Computed values

[r²SCAN] NiAs-type manganese(II) selenide: mean linear thermal expansion at 300 K in the full quasi-harmonic approximation by r2SCAN = 17.8 10⁻⁶/K, share of the positive part of the expansion at 300 K that modes with a negative Grüneisen parameter cancel, by r2SCAN = 0.00 %
[r²SCAN+SOC] Sr2Zn(OH)6 (strontium hexahydroxozincate) [No. 14], p-type transport (remark: The holes are so heavy that they may hop rather than move in bands, which the calculation assumes): highest power factor over relaxation time (300 K) = 7.1 ×10¹⁰ W/(m K² s)
[r²SCAN] CsIn(HPO4)2 [No. 2]: electrons per atom (filled shells, Cs 5p) = 6.0, band centre from the valence band top (filled shells, Cs 5p) = -5.92 eV, electrons per atom (filled shells, In 5s) = 0.5, band centre from the valence band top (filled shells, In 5s) = -6.27 eV, electrons per atom (filled shells, In 5p) = 0.8, band centre from the valence band top (filled shells, In 5p) = -4.60 eV
[r²SCAN] KBa2Ta3O10 [No. 123]: volume = 15.3 Å³ per atom
[r²SCAN shifted to the HSE06 gap] Cm6ReO12 [R-3]: computed onset above band gap = 0.05 eV, onset of direct absorption at 10 per μm = 3.05 eV, direct absorption at 589 nm = 0.00 per μm, efficiency of an ideal solar cell 0.5 μm thick by direct absorption = 17.5 %
[r²SCAN] RbCd(CO3)F [No. 187]: field gradient Vzz (Rb) = -7.09 ×10²¹ V/m², field gradient's asymmetry (Rb) = 0.00, quadrupole coupling size (Rb) = 22.9 MHz, highest NQR line (Rb) = 11.5 MHz, field gradient Vzz (Cd) = -1.33 ×10²¹ V/m², field gradient's asymmetry (Cd) = 0.00
[r²SCAN+rVV10] CdBiSb [No. 156]: states at Fermi level with spin-orbit coupling = 0.42 per eV per atom
[r²SCAN+rVV10] C30H24N4O2 [No. 1]: nearest neighbours (H–O) = 0.99 Å, nearest neighbours (H–N) = 1.03 Å, nearest neighbours (C–H) = 1.08 Å, nearest neighbours (C–O) = 1.26 Å, nearest neighbours (C–N) = 1.32 Å, nearest neighbours (C–C) = 1.38 Å
[TM] U2AsN2 [No. 164]: density of states within about 0.2 eV of the Fermi level = 1.296 states/eV per atom, spin polarisation near the Fermi level = 79.26 %, largest spin moment on one atom = 1.449 μB [experiment: ordered moment 1.6 μB (for U, 4 K, neutron diffraction)]
[r²SCAN+U] CuF2 (cupric fluoride) [No. 136]: energy above hull = 11 meV/atom, density = 5.03 g/cm³ [experiment: CuF2 (P21/c): density 4.85 g/cm³]
[r²SCAN with HSE06 band edges] Ca2B6O11 [P21/c], Si on B's site, site 4e at 0.01 0.25 0.99, in the growth that favours it most: formation energy with Fermi level at valence band top (charge +1) = -2.98 eV, formation energy with Fermi level at valence band top (charge 0) = 2.73 eV, formation energy with Fermi level at valence band top (charge -1) = 7.35 eV
[r²SCAN+rVV10] melt-quenched amorphous In0.61Ga0.39Ox (remark: a learned potential made the glass; this method failed its lab check; its conductivities tend to be low): Allen-Feldman thermal conductivity at 300 K = 0.803 W/(m K), thermal diffusivity at 300 K = 0.317 mm²/s
[MACE-MPA-0 (machine-learned potential)] Ag2Ni5 [No. 139]: elastic constant C44 = 73.24 GPa, Poisson's ratio (Hill average) = 0.360, longitudinal speed of sound in a polycrystal = 4.749 km/s, transverse speed of sound in a polycrystal = 2.223 km/s, elastic Debye temperature = 317.8 K
[r²SCAN+rVV10] MnGaAlSe4 [No. 82], temperature: 600 K: lattice thermal conductivity within one 100 nm grain (a) = 1.9 W/(m K), lattice thermal conductivity within one 100 nm grain (b) = 1.9 W/(m K), lattice thermal conductivity within one 100 nm grain (c) = 2.5 W/(m K)
[r²SCAN] Sc3InO [No. 63]: nearest neighbours (Sc–O) = 2.24 Å, nearest neighbours (Sc–In) = 2.99 Å
[r²SCAN] CrTi3Te6 [No. 148], (0001) facet: work function = 4.13 eV
[r²SCAN] Hf2PdSb [No. 11]: interband ε2 (0.5 eV) = 62, interband ε2 (0.75 eV) = 47, interband ε2 (1 eV) = 29, interband ε2 (1.25 eV) = 18, interband ε2 (1.5 eV) = 14, interband ε2 (2 eV) = 15
[r²SCAN] YPd2Ga3 [No. 191]: elastic constant (C11) = 194 GPa, elastic constant (C12) = 77.6 GPa, elastic constant (C13) = 83.5 GPa, elastic constant (C33) = 248 GPa, elastic constant (C44) = 59.5 GPa
[PBEsol] CsInBiH [No. 156], (0001) biaxial strain, ε∥ = +2%, ε⊥ = 0: energy relative to the unstrained cell = 4.547 meV/atom, mean in-plane stress, positive in tension = 1.237 GPa
[HSE06] MnCo2Sn3 [No. 65], (100)-plane biaxial strain: -1% (remark: doubtful: it relaxed to a cell whose proportions differ from the given one's by over 8%): volume = 19.3 Å³ per atom
[r²SCAN] VMo4Si3 [No. 140]: ratio of the second-greatest to the greatest of the three principal plasma energies = 0.92, share of sunlight that a flat surface absorbs = 39 %, transmittance of daylight through a film 200 nm thick = 0.00 %, plasmonic quality −ε1/ε2 at 555 nm = 0.00, reflectance at 555 nm = 53 %, contrast of the reflectance between polarisations at 555 nm = 3 points
[r²SCAN] Co2IrSn [P3m1] (remark: the magnetic order is undecided): largest atomic moment = 2.12 μB, magnetisation = 0.74 T, size of the spin polarisation at Fermi level = 51 %, lead of parallel spins over the best other order = 0.0 meV per magnetic atom
[r²SCAN] Mn3PdP2 [Pmc21]: electrons per atom (filled shells, Mn 3d) = 5.6, band centre from the Fermi level (filled shells, Mn 3d) = -3.32 eV, electrons per atom (filled shells, Pd 4d) = 9.2, band centre from the Fermi level (filled shells, Pd 4d) = -4.13 eV, electrons per atom (filled shells, P 3p) = 4.1, band centre from the Fermi level (filled shells, P 3p) = -4.76 eV
[r²SCAN+rVV10] CH5SeSBr3 [No. 1]: energy above hull = 24 meV/atom, cohesive energy = 2.88 eV/atom, density = 3.15 g/cm³